Calculated properties

KCuFeSe₂ (P2₁/c) / r²SCAN / maximum local moment m_max: 3.22 Bohr magnetons / magnetization: 0.00 T / magnetic energy difference ΔE = E_other − E_FM (lowest-energy other order): -31 meV per magnetic atom
Ca₄MnO₅ (I4/mmm) / r²SCAN+U / maximum local moment m_max: 4.28 Bohr magnetons / magnetization: 0.00 T / magnetic energy difference ΔE = E_other − E_FM (lowest-energy other order): -22 meV per magnetic atom
CrPSe₃ (Fdd2) / GGA-PBE / maximum local moment m_max: 2.83 Bohr magnetons / magnetization: 0.30 T / magnetic energy difference ΔE = E_other − E_FM (lowest-energy other order): 38 meV per magnetic atom; vs experiment: CrPSe3 (C2/m): ordered moment 3.2 μB (for Cr, 25 K, neutron powder diffraction)
CsEuI₂Br (P4/mbm) / r²SCAN+rVV10 (remark: the magnetic order is undecided) / maximum local moment m_max: 6.89 Bohr magnetons / magnetization: 0.35 T / magnetic energy difference ΔE = E_other − E_FM (lowest-energy other order): 0.0 meV per magnetic atom